{"formula": "TiGeBi", "sg": "P4/nmm", "xc": "r2SCAN", "magnetic moment [μB per atom]": 0.00}
{"formula": "C12H8CdI2N2", "sg": "#15", "xc": "r2SCAN", "r2SCAN gap without the coupling [eV]": 2.33}
{"formula": "(10-11)-oriented Se2Y3 surface", "sg": "#167", "case": "film 5.7 angstroms in thickness", "xc": "HISS", "remark": "doubtful: it includes the strain energy of another functional's geometry", "surface energy [J/m²]": 0.78}
{"formula": "Al2GeTe", "sg": "#122", "xc": "r2SCAN and r2SCAN+rVV10", "remark": "signs depend on the cell's orientation", "ions' part of the Pockels coefficient (r63) [pm/V]": -0.13, "ions' part of the Pockels coefficient (r41) [pm/V]": -0.27}
{"formula": "NaTlNpS3", "sg": "P21/m", "xc": "HSE06", "theoretical band gap [eV]": 1.71}
{"formula": "MgNbZn2", "sg": "P4/mmm", "xc": "LDA", "density of states within about 0.2 eV of the Fermi level [states/eV per atom]": 0.324, "mean Fermi velocity [10⁵ m/s]": 5.546}
{"formula": "C8H8N2Na2O14U", "sg": "#2", "xc": "HSE06", "theoretical band gap [eV]": 3.65}
{"formula": "BaZn(SeO4)2", "sg": "R-3", "xc": "r2SCAN", "shear modulus [GPa]": 29.8, "Young's modulus [GPa]": 75.6, "Poisson ratio": 0.27, "density [g/cm³]": 4.91, "hydrostatic bulk modulus [GPa]": 51.6, "universal anisotropy index": 0.79}
{"formula": "Cu(HSO4)2", "sg": "P21/c", "xc": "r2SCAN", "electron effective mass [electron masses]": 28.00}
{"formula": "Ta2NbRh", "sg": "P42/mmc", "xc": "r2SCAN", "formation energy [eV per atom]": -0.35}
{"formula": "AsP2BrO8", "sg": "C2/m", "xc": "r2SCAN shifted to the HSE06 gap", "refractive index at long wavelengths": 1.71, "electronic permittivity": 2.91, "refractive index at 589 nm": 1.73, "birefringence at long wavelengths": 0.236, "birefringence at 589 nm": 0.262, "Abbe number": 35}
{"formula": "Cs4Zn6Ga3AlSnBi12", "sg": "R3m", "case": "no spin", "xc": "r2SCAN", "formation energy [eV per atom]": -0.20}
{"formula": "ordered ScHf0.5Zr0.5N2", "sg": "#10", "xc": "r2SCAN", "elastic constant (C46) [GPa]": 9.7}
{"formula": "Rb2SnTe4Zn2", "sg": "#12", "xc": "r2SCAN+rVV10 shifted to the HSE06 gap", "refractive index at 589 nm (nearly perpendicular to the ab plane)": 3.03, "refractive index at 589 nm (at 6° from a)": 3.31, "refractive index at 589 nm (along b)": 3.35}
{"formula": "AgCl6Rb2Tb", "sg": "#225", "xc": "r2SCAN+rVV10", "density [g/cm³]": 3.65, "energy above competing phases [meV/atom]": 33}
{"formula": "Ag2Cl2HgO", "sg": "#36", "xc": "r2SCAN", "energy above hull [meV/atom]": 34, "cohesive energy [eV/atom]": 2.47, "density [g/cm³]": 6.23, "formation energy with spin-orbit coupling [eV/atom]": -0.527}
{"formula": "a-Ga2O3", "case": "Sb-on-Ga substitution, mean of the individual site values", "xc": "HSE06", "remark": "this method missed its lab check; a learned potential made the glass; only 3 of 6 sites gave a value", "vertical level above valence band (charge -1 to 0) [eV]": 3.03, "vertical level below conduction band (charge -1 to 0) [eV]": 0.72}
{"formula": "BaCr4S7", "sg": "#14", "xc": "r2SCAN", "gap slope with pressure [meV/GPa]": -8.7, "theoretical gap slope with log volume [eV]": 0.55, "theoretical least direct gap slope with log volume [eV]": 0.55, "log moment slope with log volume": 0.35, "hydrostatic bulk modulus [GPa]": 62.4}
{"formula": "PdPtSb4", "sg": "#14", "xc": "r2SCAN", "mean interband ε2 from 800 to 2500 nm": 26}
{"formula": "IrMn3", "sg": "#63", "xc": "r2SCAN", "remark": "metallic, and in good metals electrons carry most of the heat", "bulk over shear modulus": 1.81, "longitudinal sound speed [km/s]": 4.77, "transverse sound speed [km/s]": 2.69, "mean sound speed [km/s]": 2.99, "Debye temperature [K]": 369, "minimum lattice thermal conductivity [W/(m K)]": 0.97}
{"formula": "(-212)-oriented B2Pd13 surface", "sg": "#2", "xc": "r2SCAN", "surface energy [J/m²]": 1.65}
{"formula": "InO4Rb2Tl", "sg": "#10", "case": "+1% (010) biaxial strain", "xc": "r2SCAN", "static dielectric constant": 12.4}
{"formula": "GeO8PaV2", "sg": "#35", "xc": "r2SCAN+U", "Curie Weiss temperature [K]": -165}
{"formula": "NbO4Sc", "sg": "#88", "xc": "PBEsol", "hole mass (harmonic mean over directions) [m_e]": 1.659, "highest zone-centre vibration of the computed cell [cm⁻¹]": 775.4}
{"formula": "zinc-blende GeSi", "sg": "F-43m", "xc": "r2SCAN with spin–orbit coupling", "remark": "The undoped crystal's own electrons and holes change the coefficient by 10 μV/K or more up to 10¹⁹ per cm³ at 900 K, and the second set's often at heavier doping and lower temperature too. Those values hang on the gap, and on giving electrons and holes the same relaxation time. r2SCAN usually makes a gap too narrow. HSE06 gives these bands a gap of 1.04 eV", "undoped Seebeck coefficient (600 K) [μV/K]": -34, "undoped Seebeck coefficient (900 K) [μV/K]": -16}
{"formula": "Te3Zr2", "sg": "#11", "xc": "r2SCAN+rVV10", "plasma frequency [eV]": 0.95, "rms Fermi velocity [×10⁵ m/s]": 2.37, "resistivity times mean free path [×10⁻¹⁶ Ω m²]": 144, "lowest plasma frequency [eV]": 0.66, "highest plasma frequency [eV]": 1.10, "resistivity times mean free path along best axis [×10⁻¹⁶ Ω m²]": 109}
{"formula": "rock-salt InP", "sg": "#225", "case": "+1.6% [110] uniaxial strain", "experiment": "unstrained InP (F-43m): volume = 25.27 Å³/atom (diffraction)", "xc": "LDA", "volume [Å³ per atom]": 20.3}
{"formula": "Cu2MnS4Zr", "sg": "#42", "xc": "HSE06", "magnetic moment [μB per atom]": 0.00}
{"formula": "F6MnPbZn", "sg": "#149", "xc": "B3LYP", "magnetic moment [μB per atom]": 0.56}
{"formula": "Sc2CSe", "sg": "R-3m", "xc": "r2SCAN", "volume [Å³ per atom]": 16.3}
{"formula": "CaS4Sc2", "sg": "#62", "xc": "r2SCAN", "mean longitudinal polar phonon [meV]": 43}
{"formula": "IrTiZn", "sg": "#63", "xc": "r2SCAN", "elastic constant (C11) [GPa]": 332, "elastic constant (C12) [GPa]": 148, "elastic constant (C13) [GPa]": 148, "elastic constant (C22) [GPa]": 216, "elastic constant (C23) [GPa]": 137, "elastic constant (C33) [GPa]": 301}